Simulation summary

magnesium gallium selenide (R-3m, rhombohedral) was studied in r2SCAN+rVV10, where its shear modulus equals 20.6 GPa, its tensile modulus equals 52.2 GPa, its Poisson's ratio ν equals 0.27, its density equals 4.74 g/cm3, its bulk modulus (K) equals 34.3 GPa and its AU equals 1.2.

Within r2SCAN meta-GGA, Zr4CN2 (I4/mmm, tetragonal) is found to have an ab-plane electron-phonon resistivity at 300 K of 44.07 micro-ohm cm, a ρph(300 K) along c of 40.10 micro-ohm cm, an electron-phonon coupling constant λ of 0.709 and an electron mean free path at 300 K of 3.169 nm.

Within r2SCAN+rVV10 with HSE06 band edges, the trigonal BaMg2Sb2(0001)/tetragonal AlInAs2(100) [zincblende (110)] interface is found to have a barrier height for holes going from BaMg2Sb2 to AlInAs2 of 0.305 eV and a barrier height for electrons going from AlInAs2 to BaMg2Sb2 of 0.0734 eV.

Within r2SCAN+rVV10, Rb2HgIn2I6 (P-1, triclinic) is found to have a V/N of 41 Å3/atom.

La2NiIr3Ga4 (P-4m2, tetragonal) was studied in r2SCAN meta-GGA, where its Ir 5d orbital occupancy per atom equals 8.1, its occupied Ir 5d band centre relative to EF equals -2.73 eV, its Ga 4s orbital occupancy per atom equals 1.1, its occupied Ga 4s band centre relative to EF equals -7.05 eV, its Ga 4p orbital occupancy per atom equals 2.1 and its occupied Ga 4p band centre relative to EF equals -3.35 eV.

Within r2SCAN meta-GGA, ScZr6N8 (Fm-3m, cubic) is found to have a bare plasma frequency ωpl of 5.39 eV, an rms electron group velocity at EF of 9.47 ×10⁵ m/s and a resistivity–mean free path product (ρλ) of 16.4 ×10⁻¹⁶ Ω m².

CoCrS3 (P21/m) was studied in r2SCAN meta-GGA, where its abs(CQ) for Cr equals 5.60 MHz and its highest nuclear quadrupole resonance frequency of chromium equals 2.81 MHz.

Within r2SCAN+rVV10, ordered Hf0.5Ti0.5S3 (Pm, monoclinic) is found to have an electron effective mass along b of 0.40 m_e, an effective mass of electrons at an angle of 3° to the crystallographic a axis of 2.0 m_e and an electron effective mass at 3° from c* of 10 m_e.

Within PBE0, RbTlEr4Ta2W4O24 (P-1) (remark: 4f moments left out) is found to have a magnetization M of 0.0 μB per atom.

Within r2SCAN meta-GGA, HfTi3Bi (C2/m) is found to have a shortest Ti–Ti distance of 2.77 Å, a dNN(Hf–Ti) of 2.88 Å and a dNN(Ti–Bi) of 2.90 Å.

Within r2SCAN+rVV10 with HSE06 band edges, the chalcopyrite MgGeP2(001)/tetragonal Ba3TiS5(001) interface is found to have a barrier height for holes going from MgGeP2 to Ba3TiS5 of 0.122 eV and a barrier height for electrons going from Ba3TiS5 to MgGeP2 of 0.00415 eV.

Within r2SCAN+rVV10, MgCu2-type NdPt2(111) deposited on orthorhombic AuSn4(010) is found to have an ideal work of separation of 2.46 J/m², a shortest interatomic distance across the interface of 2.60 Å and a contact potential difference Φ(NdPt2) − Φ(AuSn4) of -0.320 eV.

La4CeN5 (I4, tetragonal) was studied in r2SCAN meta-GGA, where its interband imaginary permittivity ε″ at 3 eV equals 5.3 and its interband imaginary permittivity ε″ at 5 eV equals 4.2.

germanium disulfide (P-3c1, trigonal) was studied in vdW-DF-cx, where its interlayer slip barrier per unit area equals 0.30 meV/Å^2 and its barrier height for layer gliding (at the higher-barrier gap where there are two) equals 0.30 meV/Å^2.

silver bismuth telluride (R-3m, rhombohedral) (R-3m starting geometry) was studied in r2SCAN meta-GGA, where its V/N equals 30 Å3/atom. In the lab, AgBiTe2 (P-3m1) shows a volume of 29.89 Å³/atom (diffraction).

Within r2SCAN meta-GGA, Zr5Ga2Sn2 (Cmce, orthorhombic) is found to have a Fermi-level density of states g(EF) in the presence of SOC of 0.70 per eV per atom.

Within r2SCAN meta-GGA, the (010) surface of Ga4NbO8 (C2/m, monoclinic) (outermost layer GaO1.5 (out of Ga4NbO8), subsurface Ga3NbO6.5 (out of Ga4NbO8) and Ga4NbO8) is found to have a surface energy of 1.3 J/m².

Within HSE03, NbW2Mo8 (C2/m, monoclinic) (biaxial ε∥ = -1.6%, (010) plane) is found to have an electronic DOS in a window of about ±0.4 eV centered on the Fermi energy of 0.430 states/eV per atom, an energy relative to the unstrained structure of 15.18 meV per atom and a ⟨σ∥⟩ (tension positive) of -9.900 GPa.

CuTaO3 (R-3) was studied in r2SCAN + SOC (remark: The undoped crystal's own electrons and holes change the coefficient by 10 μV/K or more up to 10¹⁸ per cm³ at 900 K, and the second set's often at heavier doping and lower temperature too. Those values hang on the gap, and on giving electrons and holes the same relaxation time. r2SCAN usually makes a gap too narrow. HSE06 gives these bands a gap of 2.93 eV; The holes are so heavy that they may hop rather than move in bands, which the calculation assumes), where its intrinsic Seebeck coefficient along the a axis at 900 K equals -718 μV/K and its thermoelectric power of the undoped crystal parallel to the c axis at 900 K equals -660 μV/K.

Within r2SCAN meta-GGA, Na2MgMn2P2F2 (I4/mmm) is found to have a magnetization M of 0.0 μB per atom.

Within r2SCAN+rVV10, 3C-Ag(100) deposited on hexagonal CuScO2(10-10) is found to have a shortest interatomic distance across the interface of 2.34 Å and an interfacial dipole energy of 0.546 eV.

Pd3InAl (P21/m) was studied in r2SCAN meta-GGA, where its Vzz(In) equals -13.3 ×10²¹ V/m², its EFG asymmetry parameter η at the In site equals 0.70, its abs(CQ) for In equals 249 MHz, its highest nuclear quadrupole resonance frequency of indium equals 39.8 MHz, its Vzz(Al) equals -3.09 ×10²¹ V/m² and its EFG asymmetry parameter η at the Al site equals 0.24.

the 2D heterostructure GaS/BiI3 was studied in r2SCAN+rVV10 with HSE06 band edges (remark: this method failed a lab check: barrier for holes), where its barrier height for holes going from BiI3 to GaS equals 0.009 eV.

Within r2SCAN+rVV10, Sr3Si2P4 (C2/c) is found to have a C11 of 106 GPa, a C12 of 42.9 GPa, a C13 of 20.2 GPa, a C22 of 104 GPa, a C23 of 17.2 GPa and a C33 of 115 GPa.